| crystal | symmetry | theory | volume [Å³/atom] | measured |
|---|---|---|---|---|
| monoclinic Li2CoFe3O6 | C2/m, monoclinic | r2SCAN+U | 9.4 | - |
| NbIr3 | Pm-3m | vdW-DF2 | 16.2 | volume 14.75 Å³/atom (diffraction) |